Computed values

Compound	Space group	System	Functional	Remark	Result	lab value
La₄SiO₈	Pnma, #62	chromium on the lanthanum site, 4c (0.01, 0.25, 0.01)	r2SCAN with HSE06 band edges	-	no-phonon line energy for electron trapping by the defect in charge state +1 2.95 eV; structural relaxation energy after a defect of charge +1 captures an electron 1.53 eV; average phonon energy ⟨ħω⟩ for electron trapping at a defect of charge +1 66 meV; HR factor S, lower limit (e⁻ capture, charge state +1) 23.4; classical ΔEb for nonradiative electron capture at charge +1 0.33 eV; photoluminescence peak energy for radiative recombination of a conduction-band electron with the defect in charge state +1 1.42 eV	-
BiPd₅Mg₆	Immm, #71	-	r²SCAN	-	average net Bader charge per Mg atom 1.58 e; average net Bader charge per Pd atom -1.66 e; average net Bader charge per Bi atom -1.15 e	-
IrZrBa	P4/nmm, #129	-	r²SCAN	-	formation energy -0.56 eV atom⁻¹	-
K₈(H₆TeO₆)(P₈O₂₄)·2H₂O	P-1, #2	-	r²SCAN	-	incompressibility 29 GPa	-
Pr2Rh3Si	R-3m	-	r²SCAN	-	abs. cross section per particle volume (small sphere in water, 400–700 nm) 14 μm²/μm³; abs. cross section per particle volume (small sphere in water, 700–1350 nm) 4.4 μm²/μm³	-
ScCoBi	F-43m	-	r²SCAN	-	formation energy -0.34 eV atom⁻¹	-
CuIrTa	Imm2, #44	-	r²SCAN	-	Fermi-level DOS including spin-orbit effects 0.52 per eV per atom; cohesive energy Ec including the spin-orbit interaction 6.32 eV atom⁻¹	-
ZnRuO4	P2/c	-	r²SCAN	-	mass density 6.01 g cm⁻³; energy relative to the most stable decomposition products 45 meV atom⁻¹; cohesive energy 4.31 eV atom⁻¹	-
AlSrGeF	P4/nmm, #129	holes	HSE06 + SOC	-	peak thermoelectric power factor per relaxation time at 900 K for a thermopower magnitude of 100 μV/K or more 52 ×10¹⁰ W/(m K² s)	-
TlPuTeO6	C2/m	-	HSE	-	computed smallest valence-to-conduction band separation at the same k-point 2.29 eV	-
film of orthorhombic ScAlN₂(110) [wurtzite (10-10)] on orthorhombic In₄Se₃(010)	-	-	r2SCAN+rVV10	-	separation work 0.683 J/m^2; closest atomic contact across the interface 2.22 Å; interfacial dipole -1.26 eV	-
ZrK₂Se₂S	C2/c, #15	-	r2SCAN+rVV10	-	ΔE_hull 36 meV atom⁻¹; cohesive energy 4.32 eV atom⁻¹; mass density 3.24 g cm⁻³	-
NiAg₂GeS₄	P1, #1	-	HSE	-	computed band gap 1.68 eV	-
CuDy₂B₈O₁₆	P2₁/c, #14	-	r2SCAN shifted to the HSE06 gap	4f levels left out	lowest photon energy with direct absorption coefficient α_dir ≥ 1 μm⁻¹ 5.88 eV; computed absorption onset energy minus bandgap 1.30 eV; lowest photon energy with direct absorption coefficient α_dir ≥ 10 μm⁻¹ 6.35 eV; α at 589 nm (direct transitions only) 0.00 per μm; limiting efficiency of a 0.5-micrometre-thick solar cell based on the direct absorption spectrum 0.0 %	-
Li2LaCeSe4	P2/m	-	r2SCAN+rVV10	-	ΔE_hull 36 meV atom⁻¹; cohesive energy 4.76 eV atom⁻¹; mass density 4.99 g cm⁻³	-
CuCs₂H₅	I4mm, #107	-	r²SCAN	-	density of states effective mass for electrons 1.9 m₀; 300 K effective density of conduction-band states NC 6.7e+19 cm^-3; CB1–CB2 separation 2.46 eV; effective mass of a hole (m*h) 2.1 m₀; m*_DOS,h 4.0 m₀; effective density of states in the valence band at room temperature 2e+20 cm^-3	-
NbSr₂O₄	I4/mmm, #139	neutral oxygen vacancy (next to 1 Nb), pure-element reservoirs, 35-atom supercell	OFR2	doubtful: it includes the strain energy of another functional's geometry	defect formation enthalpy ΔHf 5.72 eV	-
Pt₂Pd₄Ni	Cmmm, #65	-	r2SCAN + SOC	-	spin magnetisation 0.24 T	-
Sr₂BaO₃	P-3m1, #164	(10-12) facet, outermost layer Sr2BaO3, subsurface Sr2BaO3, from the bulk band edges	HSE	-	surface IP 4.43 eV	-
CaSr₄Si₂	Pbam, #55	-	r²SCAN	-	magnetization M 0.00 μB/atom	-
V2MoZn	Immm	-	PBEsol+DMFT	-	largest long-lived d-shell local moment in the paramagnetic state 0.297 Bohr magnetons; largest unscreened (instantaneous) d-shell local moment 1.946 Bohr magnetons; quasiparticle mass renormalization 1.342	-
double perovskite YBa₂SbO₆	-	-	HSE	-	computed band gap 5.73 eV	-
rhombohedral bismuth	R-3m, #166	-	LDA	-	volume 33.8 A^3/atom	volume 34.99 Å³/atom (4 K, diffraction)
C₂H₃ClOS	Pnma, #62	-	HSE	-	computed band gap 5.09 eV	-